Computed values

According to HSE, Tl2MnAuBr6 in P1 has a maximum absolute local magnetic moment on Mn (atomic-sphere integration) of 4.01 μ_B. At the r²SCAN level, AgBiOTe in P4/nmm shows a volume per atom of 21.2 Å³/atom. According to GGA-PBEsol, ScAgZnSn in Pmmm has a lowest zone-center optical phonon frequency (negative if imaginary) of 79.20 cm⁻¹. At the r2SCAN with HSE06 band edges level, O vacancy in Na2Ta4O11 in R-3c (site 36f at 0.03 0.28 0.53) (remark: further charges may be stable) shows an unpaired electron number in the q = +2 state of 0.00, an unpaired electron number in the q = +1 state of 1 and an unpaired electron number in the q = 0 state of 0.00. According to r²SCAN, ScGeBO5 in C2/c has a formation energy per atom of -2.67 eV atom⁻¹. At the r2SCAN with HSE06 band edges level, a lithium vacancy in LiAsF6 in R-3 (in the growth that favours it most) (remark: further charges may be stable) shows a ΔEf(q = +1) with the Fermi energy at the VBM of 1.16 eV, a ΔEf(q = 0) with the Fermi energy at the VBM of 0.93 eV and a ΔEf(q = -1) with the Fermi energy at the VBM of 3.86 eV. According to HSE, In5GaAlN7 in R3m (-1% uniaxial strain along [0001]) has a theoretical minimum direct band gap of 1.757 eV. According to r²SCAN, YScIn in P63/mmc (remark: metallic, and in good metals electrons carry most of the heat) has a K/μ of 1.59, a longitudinal acoustic velocity of 4.64 km s⁻¹, a transverse speed of sound of 2.71 km s⁻¹, an average speed of sound of 3.01 km s⁻¹, a Debye temperature of 303 K and an amorphous limit of the lattice thermal conductivity of 0.64 W/m·K. According to HSE, a random substitutional alloy of Ga0.896In0.104Se in P-6m2 has a theoretical band gap including spin-orbit coupling of 1.73 eV and a theoretical band gap bowing parameter of 0.29 eV. At the r2SCAN+rVV10 level, C6H15N3O9 in P21 shows a volume per atom of 7.9 Å³/atom. Experimentally, it has a volume of 8.34 Å³/atom (293 K, diffraction). At the PET-MAD-S 1.6 (machine-learned potential) level, Ba2CaS3 in Immm shows a compression modulus of 49 GPa. According to r²SCAN, Ca3Cu2In3 in C2/m has a modulus of elasticity in shear of 20.5 GPa, a Young's modulus of 53.1 GPa, a Poisson's ratio σ of 0.29, a mass density of 5.01 g/cm3, a bulk modulus (K) of 41.6 GPa and a universal anisotropy factor AU of 2.4. According to r²SCAN, CuAsSe in Pbcn (at 300 K) has a wavenumber below which vibrational modes carry 50% of the heat current of 31 cm⁻¹ and a wavenumber below which vibrational modes carry 90% of the heat current of 82 cm⁻¹. At the HSE level, IrCo5Ni in Cmmm shows a density of states N(E) averaged over approximately EF ± 0.4 eV of 0.420 states/eV per atom, a spin polarization near the Fermi level of -38.42 % and a highest spin magnetic moment among all atomic sites of 2.194 μ_B. At the the study of adsorption in HSE06 (starting from r2SCAN's structures) level, the (010) surface of wurtzite-kesterite Cu2ZnSiS4 shows a HSE06 adsorption energy of H of 1.50 eV. At the r2SCAN+U+rVV10 level, the (001) surface of monoclinic MnSO3·3H2O (top layer half a plane of H, then half a plane of H and O, from the bulk band edges) shows a CBM depth below vacuum of 0.51 eV. At the r²SCAN level, SrYCuSe2S in Cmcm shows an average Bader volume per Sr atom of 19.1 Å³, an average Bader volume per Y atom of 14.5 Å³, an average Bader volume per Cu atom of 14.1 Å³, an average Bader volume per Se atom of 32.7 Å³ and an average Bader volume per S atom of 26.7 Å³. According to r²SCAN, Sc4GeTe3 in Cmmm has a vibrational free energy F_vib at T = 50 K of 27 meV atom⁻¹, a vibrational free energy F_vib at T = 100 K of 23 meV atom⁻¹, a vibrational free energy F_vib at T = 200 K of 1 meV atom⁻¹, a vibrational free energy F_vib at T = 298 K of -31 meV atom⁻¹, a vibrational free energy F_vib at T = 600 K of -174 meV atom⁻¹ and a vibrational free energy F_vib at T = 1000 K of -423 meV atom⁻¹. According to HSE06+BSE, CaHfPb2O6 in F-43m has a median optical transition energy of 6.506 eV. At the r²SCAN level, the (110) surface of Pt5Ga3 in Cmmm (top layer half a plane of Pt, then Ga) shows a directionally averaged tensile surface stress of 0.5 N/m. According to r²SCAN, AlGaSb2(001) contacted by TiCu2Al has an interface energy of 0.96 J m-2. According to r2SCAN+U, the (101) surface of Mg2NiO3 in Immm (top layer MgO, then NiO, from the bulk band edges) has an E_vac − E_VBM of 4.98 eV. According to HSE06+D3, HfW2O8 in P-3m1 has a theoretical VBM–CBM gap of 5.25 eV. At the r²SCAN level, the (151) surface of ScIn2 in Cmmm shows a vacuum work function of 3.94 eV. According to r²SCAN, Au2O3 in Fdd2 has an effective mass of electrons of 1.00 m_e. According to DFT-LDA, Zn substituting for Ag (next to 5 Ag and 7 Au) in Au7Ag5 in C2/m (1 in 15) (remark: doubtful: it includes the strain energy of another functional's geometry) has an energy of substitution of -0.25 eV. At the AM05 level, the (101) surface of scheelite-type CaMoO4 (9.5 Å film) shows a theoretical VBM–CBM gap of 3.79 eV. When bulk CaMoO4 (I41/a) is measured, the band gap is 4.76 eV (single crystal, optical absorption edge). According to r²SCAN, Ti2NbNi in P4/mmm has a Nb quadrupolar coupling constant CQ (absolute value) of 29.5 MHz, a highest nuclear quadrupole resonance frequency of niobium of 4.92 MHz, a main component Vzz of the EFG tensor at Ni of -3.01 ×10²¹ V/m², a Ni quadrupolar asymmetry parameter ηQ of 0.00, a Ni quadrupolar coupling constant CQ (absolute value) of 11.8 MHz and a highest nuclear quadrupole resonance frequency of nickel of 5.90 MHz. At the r²SCAN level, Sc2Pd3Cu2 in C2/m shows a reflectance at 450 nm of 46 %, a reflectance at 550 nm of 47 %, a reflectance at 633 nm of 49 % and a reflectance at 650 nm of 50 %. At the r²SCAN level, YNiIrGe2 in P4/nmm shows a C11 of 262 GPa, a C12 of 94.9 GPa, a C13 of 110 GPa, a C33 of 236 GPa, a C44 of 77.8 GPa and a C66 of 79.4 GPa. At the r²SCAN level, the (013) surface of ScW3B4 in Amm2 shows a surface energy γ of 2.85 J m-2. At the G0W0+BSE level, BN in Fmm2 (+4.5% shear strain between [100] and [010]) shows a binding energy of the lowest Q = 0 exciton of 0.695 eV, an energy of the first bright exciton of 5.838 eV and a refractive index n at 589 nm with electron-hole interaction of 2.088. Experimentally, unstrained BN (cubic, F-43m) has a refractive index of 2.12. Experimentally, unstrained BN (hexagonal, P63/mmc) has an exciton binding energy of 130 meV.